Calculated properties

1. Ba3CaSe4 (No. 65): r2SCAN+rVV10 isochoric heat capacity (50 K) 98.4 J/(mol K), isochoric heat capacity (100 K) 162.4 J/(mol K), isochoric heat capacity (200 K) 188.8 J/(mol K), isochoric heat capacity (298 K) 194.4 J/(mol K), isochoric heat capacity (600 K) 198.4 J/(mol K), isochoric heat capacity (1000 K) 199.2 J/(mol K)
2. KCr3F9 (No. 38): r2SCAN+U energy above hull 13 meV/atom, states at Fermi level 0.10 per eV per atom, unenhanced Sommerfeld coefficient 3.1 mJ/(mol K²), density 3.25 g/cm³
3. orthorhombic zinc germanium dinitride (ZnGeN2) (No. 33): r²SCAN volume at 300 K 11.45 Å³/atom, density at 300 K 6.02 g/cm³, static bulk modulus 186 GPa, bulk modulus at 0 K 181 GPa, bulk modulus at 300 K 179 GPa, heat capacity at constant pressure at 300 K 71.2 J/(mol K); vs experiment: volume = 11.40 Å³/atom (diffraction)
4. OsRuN4 (P2/m), 1 + 1 superlattice: PBEsol+DMFT electronic heat capacity coefficient γ 7.038 mJ/(mol K²)
5. Zr2Cu2In (No. 127): r²SCAN energy above hull 22 meV/atom, cohesive energy 4.64 eV/atom, states at Fermi level 0.63 per eV per atom, unenhanced Sommerfeld coefficient 7.40 mJ/(mol K²), density 7.85 g/cm³
6. Cu8Co (No. 139): PBEsol+DMFT electronic heat capacity coefficient γ 64.863 mJ/(mol K²)
7. NiCu (P63/mmc): r²SCAN isochoric heat capacity (50 K) 8.6 J/(mol K), isochoric heat capacity (100 K) 27.4 J/(mol K), isochoric heat capacity (200 K) 42.2 J/(mol K), isochoric heat capacity (298 K) 46.2 J/(mol K), isochoric heat capacity (600 K) 49.0 J/(mol K), isochoric heat capacity (1000 K) 49.6 J/(mol K); vs experiment: Cu0.5Ni0.5 (alloy, Fm-3m): heat capacity = 24 J/(mol K) (nominal 50/50 alloy)
8. LaCoPdAs2 (No. 129): r²SCAN energy above hull 0.0 meV/atom, cohesive energy 4.63 eV/atom, states at Fermi level 0.40 per eV per atom, unenhanced Sommerfeld coefficient 4.75 mJ/(mol K²), density 8.44 g/cm³
9. Ca3Pd7As4 (No. 12): r²SCAN energy above hull 2 meV/atom, cohesive energy 4.14 eV/atom, states at Fermi level 0.45 per eV per atom, unenhanced Sommerfeld coefficient 15.0 mJ/(mol K²), density 7.65 g/cm³
10. HfTi2Se6 (C2/m), -0.8% biaxial strain in the (001) plane: PBEsol+DMFT electronic heat capacity coefficient γ 0.774 mJ/(mol K²)
11. Sc3Co2Ge3 (No. 63): r2SCAN, harmonic ratio of the lowest phonon gap's upper edge to its lower (1 if there is no gap) by r2SCAN 1, zero-point energy by r2SCAN 35.3 meV per atom, vibrational entropy at 298 K by r2SCAN 237.6 J/(mol K)
12. ZrCoSi (Pnma), (001) surface, 17.6 Å film: PBEsol+DMFT electronic heat capacity coefficient γ 7.389 mJ/(mol K²)
13. LaAuSb (No. 194): r2SCAN+rVV10 vibrational entropy (50 K) 25.2 J/(mol K), vibrational entropy (100 K) 61.5 J/(mol K), vibrational entropy (200 K) 108.6 J/(mol K), vibrational entropy (298 K) 137.4 J/(mol K), vibrational entropy (600 K) 189.3 J/(mol K), vibrational entropy (1000 K) 227.4 J/(mol K)
14. MgCdCo2Te4 (No. 119): PBEsol+DMFT electronic heat capacity coefficient γ 51.568 mJ/(mol K²)
15. rhodium orthovanadate (RhVO4) (No. 65): r²SCAN energy above hull 60 meV/atom, cohesive energy 5.38 eV/atom, states at Fermi level 0.39 per eV per atom, unenhanced Sommerfeld coefficient 5.52 mJ/(mol K²), density 6.01 g/cm³
16. ZnGeF4 (C2/c): r2SCAN+rVV10 isochoric heat capacity (50 K) 32.4 J/(mol K), isochoric heat capacity (100 K) 73.8 J/(mol K), isochoric heat capacity (200 K) 116.4 J/(mol K), isochoric heat capacity (298 K) 132.0 J/(mol K), isochoric heat capacity (600 K) 144.6 J/(mol K), isochoric heat capacity (1000 K) 147.6 J/(mol K)